{"formula": "orthorhombic VAl", "sg": "Cmmm, no. 65", "xc": "r2SCAN+DMFT at 600 K with a fixed double counting", "smaller of the magnetic-ion shares of the valence and conduction band edge states in DMFT, taken as 0 when no gap exists or a wide band sets it [%]": 0.00, "electronic heat capacity coefficient by DMFT [mJ/(mol K²)]": 3.74}
{"formula": "hexagonal Ti3GeN2", "sg": "P6_3/mmc, no. 194", "xc": "PBEsol+DMFT at 600 K with a fixed double counting", "smaller of the magnetic-ion shares of the valence and conduction band edge states in DMFT, taken as 0 when no gap exists or a wide band sets it [%]": 0.00, "electronic heat capacity coefficient by DMFT [mJ/(mol K²)]": 7.02}
{"formula": "cubic V3Ni", "sg": "Pm-3n, no. 223", "xc": "PBEsol+DMFT at 600 K with a fixed double counting", "smaller of the magnetic-ion shares of the valence and conduction band edge states in DMFT, taken as 0 when no gap exists or a wide band sets it [%]": 0.00, "electronic heat capacity coefficient by DMFT [mJ/(mol K²)]": 17.84}
{"formula": "orthorhombic Zn3V2N5", "sg": "Cmc2_1, no. 36", "case": "double counting: fixed, bands: pbesol, kelvin: 600", "xc": "PBEsol+DMFT at 600 K with a fixed double counting", "smaller of the magnetic-ion shares of the valence and conduction band edge states in DMFT, taken as 0 when no gap exists or a wide band sets it [%]": 0.00, "electronic heat capacity coefficient by DMFT [mJ/(mol K²)]": 14}
{"formula": "Sr3Ni8B8", "sg": "P-1", "xc": "PBEsol+DMFT at 600 K with a fixed double counting", "smaller of the magnetic-ion shares of the valence and conduction band edge states in DMFT, taken as 0 when no gap exists or a wide band sets it [%]": 0.00, "electronic heat capacity coefficient by DMFT [mJ/(mol K²)]": 17}
{"formula": "orthorhombic GdCo2B6", "sg": "Immm, no. 71", "xc": "r2SCAN+DMFT at 600 K with a fixed double counting", "smaller of the magnetic-ion shares of the valence and conduction band edge states in DMFT, taken as 0 when no gap exists or a wide band sets it [%]": 0.00, "electronic heat capacity coefficient by DMFT [mJ/(mol K²)]": 6.66}
{"formula": "orthorhombic dimolybdenum carbide (Mo2C)", "measured": "Sommerfeld coefficient = 3.41 mJ/(mol K²) for MoC0.5 (α-Mo2C, orthorhombic, carbon ordered, low-temperature heat capacity)", "xc": "PBEsol+DMFT at 600 K with a fixed double counting", "smaller of the magnetic-ion shares of the valence and conduction band edge states in DMFT, taken as 0 when no gap exists or a wide band sets it [%]": 0.00, "electronic heat capacity coefficient by DMFT [mJ/(mol K²)]": 4.2}
{"formula": "orthorhombic NdNiGe2", "sg": "Cmcm, no. 63", "xc": "r2SCAN+DMFT at 600 K with a fixed double counting", "remark": "4f levels left out", "smaller of the magnetic-ion shares of the valence and conduction band edge states in DMFT, taken as 0 when no gap exists or a wide band sets it [%]": 0.00, "electronic heat capacity coefficient by DMFT [mJ/(mol K²)]": 4.4}
{"formula": "TaNi2Te3", "sg": "P21/m", "xc": "PBEsol+DMFT at 600 K with a fixed double counting", "smaller of the magnetic-ion shares of the valence and conduction band edge states in DMFT, taken as 0 when no gap exists or a wide band sets it [%]": 0.00, "electronic heat capacity coefficient by DMFT [mJ/(mol K²)]": 6.72}
{"formula": "orthorhombic V3GaN", "sg": "Cmcm, no. 63", "xc": "r2SCAN+DMFT at 600 K with a fixed double counting", "smaller of the magnetic-ion shares of the valence and conduction band edge states in DMFT, taken as 0 when no gap exists or a wide band sets it [%]": 0.00, "electronic heat capacity coefficient by DMFT [mJ/(mol K²)]": 11.45}
{"formula": "tetragonal Ti4NbIn3", "sg": "I4/mmm, no. 139", "xc": "PBEsol+DMFT at 600 K with a fixed double counting", "smaller of the magnetic-ion shares of the valence and conduction band edge states in DMFT, taken as 0 when no gap exists or a wide band sets it [%]": 0.00, "electronic heat capacity coefficient by DMFT [mJ/(mol K²)]": 12.88}
{"formula": "hexagonal ScNi5", "sg": "P6/mmm, no. 191", "xc": "PBEsol+DMFT at 600 K with a fixed double counting", "smaller of the magnetic-ion shares of the valence and conduction band edge states in DMFT, taken as 0 when no gap exists or a wide band sets it [%]": 0.00, "electronic heat capacity coefficient by DMFT [mJ/(mol K²)]": 35.4}
{"formula": "hexagonal LaNiCd", "sg": "P-62m, no. 189", "case": "double counting: fixed, bands: r2scan, kelvin: 600", "xc": "r2SCAN+DMFT at 600 K with a fixed double counting", "smaller of the magnetic-ion shares of the valence and conduction band edge states in DMFT, taken as 0 when no gap exists or a wide band sets it [%]": 0.00, "electronic heat capacity coefficient by DMFT [mJ/(mol K²)]": 5.61}
{"formula": "orthorhombic CoNiSi", "sg": "Pnma, no. 62", "xc": "PBEsol+DMFT at 600 K with a fixed double counting", "smaller of the magnetic-ion shares of the valence and conduction band edge states in DMFT, taken as 0 when no gap exists or a wide band sets it [%]": 0.00, "electronic heat capacity coefficient by DMFT [mJ/(mol K²)]": 9.48}
{"formula": "Ti2In2N", "sg": "R-3m", "xc": "r2SCAN+DMFT at 600 K with a fixed double counting", "smaller of the magnetic-ion shares of the valence and conduction band edge states in DMFT, taken as 0 when no gap exists or a wide band sets it [%]": 0.00, "electronic heat capacity coefficient by DMFT [mJ/(mol K²)]": 7.5}
{"formula": "cubic cobalt disulfide (CoS2)", "sg": "Pa-3, no. 205", "case": "double counting: fixed, bands: r2scan, kelvin: 600", "measured": "CoS2 (Pa-3): Sommerfeld coefficient = 21.6 mJ/(mol K²) (single crystal)", "xc": "r2SCAN+DMFT at 600 K with a fixed double counting", "smaller of the magnetic-ion shares of the valence and conduction band edge states in DMFT, taken as 0 when no gap exists or a wide band sets it [%]": 0.00, "electronic heat capacity coefficient by DMFT [mJ/(mol K²)]": 16.8}
{"formula": "tetragonal ScFe2Si2", "sg": "I4/mmm, no. 139", "xc": "PBEsol+DMFT at 600 K with a fixed double counting", "smaller of the magnetic-ion shares of the valence and conduction band edge states in DMFT, taken as 0 when no gap exists or a wide band sets it [%]": 0.00, "electronic heat capacity coefficient by DMFT [mJ/(mol K²)]": 61.0}
{"formula": "tetragonal Ti4NiBi2", "sg": "I4/mcm, no. 140", "xc": "r2SCAN+DMFT at 600 K with a fixed double counting", "smaller of the magnetic-ion shares of the valence and conduction band edge states in DMFT, taken as 0 when no gap exists or a wide band sets it [%]": 0.00, "electronic heat capacity coefficient by DMFT [mJ/(mol K²)]": 23.38}
{"formula": "tetragonal FeGa4Al", "sg": "I4/mcm, no. 140", "xc": "r2SCAN+DMFT at 600 K with a fixed double counting", "smaller of the magnetic-ion shares of the valence and conduction band edge states in DMFT, taken as 0 when no gap exists or a wide band sets it [%]": 0.00, "electronic heat capacity coefficient by DMFT [mJ/(mol K²)]": 15.6}
{"formula": "monoclinic HfTi4N", "sg": "C2/c, no. 15", "xc": "PBEsol+DMFT at 600 K with a fixed double counting", "smaller of the magnetic-ion shares of the valence and conduction band edge states in DMFT, taken as 0 when no gap exists or a wide band sets it [%]": 0.00, "electronic heat capacity coefficient by DMFT [mJ/(mol K²)]": 12.6}
{"formula": "tetragonal KNi2S2", "sg": "I4/mmm, no. 139", "measured": "Sommerfeld coefficient = 68 mJ/(mol K²) (from 1.8 to 20 K, from the heat capacity, on a polycrystal)", "xc": "PBEsol+DMFT at 600 K with a fixed double counting", "smaller of the magnetic-ion shares of the valence and conduction band edge states in DMFT, taken as 0 when no gap exists or a wide band sets it [%]": 0.00, "electronic heat capacity coefficient by DMFT [mJ/(mol K²)]": 25.25}
{"formula": "cubic Gd3Ni6Ga2", "sg": "Im-3m, no. 229", "xc": "r2SCAN+DMFT at 600 K with a fixed double counting", "smaller of the magnetic-ion shares of the valence and conduction band edge states in DMFT, taken as 0 when no gap exists or a wide band sets it [%]": 0.00, "electronic heat capacity coefficient by DMFT [mJ/(mol K²)]": 28}
{"formula": "Ti3GeC", "sg": "Cmcm", "xc": "PBEsol+DMFT at 600 K with a fixed double counting", "smaller of the magnetic-ion shares of the valence and conduction band edge states in DMFT, taken as 0 when no gap exists or a wide band sets it [%]": 0.00, "electronic heat capacity coefficient by DMFT [mJ/(mol K²)]": 9.05}
{"formula": "cubic Ti2Co3CuIn2", "sg": "Pn-3m, no. 224", "case": "double counting: fixed, bands: r2scan, kelvin: 600", "xc": "r2SCAN+DMFT at 600 K with a fixed double counting", "smaller of the magnetic-ion shares of the valence and conduction band edge states in DMFT, taken as 0 when no gap exists or a wide band sets it [%]": 0.00, "electronic heat capacity coefficient by DMFT [mJ/(mol K²)]": 29.6}
{"formula": "trigonal Ti3NbIn2C2", "sg": "P3m1, no. 156", "xc": "r2SCAN+DMFT at 600 K with a fixed double counting", "smaller of the magnetic-ion shares of the valence and conduction band edge states in DMFT, taken as 0 when no gap exists or a wide band sets it [%]": 0.00, "electronic heat capacity coefficient by DMFT [mJ/(mol K²)]": 4.64}
{"formula": "Dy5Ni2Sb", "sg": "I4/mcm", "xc": "PBEsol+DMFT at 600 K with a fixed double counting", "remark": "4f levels left out", "smaller of the magnetic-ion shares of the valence and conduction band edge states in DMFT, taken as 0 when no gap exists or a wide band sets it [%]": 0.00, "electronic heat capacity coefficient by DMFT [mJ/(mol K²)]": 17.12}
{"formula": "tetragonal NdTiGe", "sg": "P4/nmm, no. 129", "case": "double counting: fixed, bands: pbesol, kelvin: 600", "xc": "PBEsol+DMFT at 600 K with a fixed double counting", "remark": "4f levels left out", "smaller of the magnetic-ion shares of the valence and conduction band edge states in DMFT, taken as 0 when no gap exists or a wide band sets it [%]": 0.00, "electronic heat capacity coefficient by DMFT [mJ/(mol K²)]": 13.32}
{"formula": "rhombohedral Ti6N", "sg": "R-3, no. 148", "case": "double counting: fixed, bands: pbesol, kelvin: 600", "xc": "PBEsol+DMFT at 600 K with a fixed double counting", "smaller of the magnetic-ion shares of the valence and conduction band edge states in DMFT, taken as 0 when no gap exists or a wide band sets it [%]": 0.00, "electronic heat capacity coefficient by DMFT [mJ/(mol K²)]": 18.2}
{"formula": "orthorhombic TiSnSb", "sg": "Fddd, no. 70", "xc": "PBEsol+DMFT at 600 K with a fixed double counting", "smaller of the magnetic-ion shares of the valence and conduction band edge states in DMFT, taken as 0 when no gap exists or a wide band sets it [%]": 0.00, "electronic heat capacity coefficient by DMFT [mJ/(mol K²)]": 5.28}
{"formula": "monoclinic HfTaCrMn2SiH3", "sg": "Cm, no. 8", "case": "double counting: fixed, bands: r2scan, kelvin: 600", "xc": "r2SCAN+DMFT at 600 K with a fixed double counting", "smaller of the magnetic-ion shares of the valence and conduction band edge states in DMFT, taken as 0 when no gap exists or a wide band sets it [%]": 0.00, "electronic heat capacity coefficient by DMFT [mJ/(mol K²)]": 54.9}
{"formula": "triclinic Co5Ni2In11", "sg": "P1, no. 1", "case": "double counting: fixed, bands: pbesol, kelvin: 600", "xc": "PBEsol+DMFT at 600 K with a fixed double counting", "smaller of the magnetic-ion shares of the valence and conduction band edge states in DMFT, taken as 0 when no gap exists or a wide band sets it [%]": 0.00, "electronic heat capacity coefficient by DMFT [mJ/(mol K²)]": 79}
{"formula": "LaNi2Al5", "sg": "Immm", "xc": "r2SCAN+DMFT at 600 K with a fixed double counting", "smaller of the magnetic-ion shares of the valence and conduction band edge states in DMFT, taken as 0 when no gap exists or a wide band sets it [%]": 0.00, "electronic heat capacity coefficient by DMFT [mJ/(mol K²)]": 6.32}